Calculated properties

Ni8N in Fm-3m; r²SCAN; ΔEf: 0.1 eV atom⁻¹
tetragonal MgBe₄Se₅ in I4̄; r²SCAN; ΔEf: -1.0 eV atom⁻¹
cubic Co₂VSn in Fm3̄m; r²SCAN; ΔEf: -0.1 eV atom⁻¹
tetragonal ZrTiZnGa in I4̄m2; PBEsol; ΔEf: -0.4 eV atom⁻¹
orthorhombic In₅P₃S₃ in Pmm2; r2SCAN+rVV10; ΔEf: -0.5 eV atom⁻¹
rhombohedral HfPd₃ in R3̄m; r²SCAN; ΔEf: -0.9 eV atom⁻¹ [experiment: HfPd3 (P63/mmc): formation enthalpy = -354 kJ/mol, or -0.917 eV per atom]
Co2Ag2Ni in I4mm; PET-OMat-S (machine-learned potential); ΔEf: 0.2 eV atom⁻¹
tetragonal PbSnSTe in I4̄m2; r²SCAN; ΔEf: -0.4 eV atom⁻¹
MgCd3TeS2Se in Pm; LDA; ΔEf: -0.7 eV atom⁻¹
PdSnF6 in R-3m; PBEsol; ΔEf: -1.6 eV atom⁻¹
orthorhombic Cu₇Zn₂Ga₂ in Imm2; HSE06 (remark: doubtful: it includes the strain energy of another functional's geometry); ΔEf: -0.1 eV atom⁻¹
rhombohedral NaTmS₂ in R3̄m; MACE-MPA-0 (machine-learned potential); ΔEf: -1.9 eV atom⁻¹
L12 Ni₃Al; PBE; ΔEf: -0.4 eV atom⁻¹ [experiment: formation enthalpy = -162 kJ/mol (solution calorimetry)]
Ni4SiGe in Pmn21; r2SCAN+rVV10; ΔEf: -0.4 eV atom⁻¹
Tl2PoCl6 in P21/c; r2SCAN+rVV10; ΔEf: -1.1 eV atom⁻¹
BiCl3 in R-3c; r²SCAN; ΔEf: -1.1 eV atom⁻¹ [experiment: BiCl3 (phase not stated): formation enthalpy = -379.1 kJ/mol (298 K)]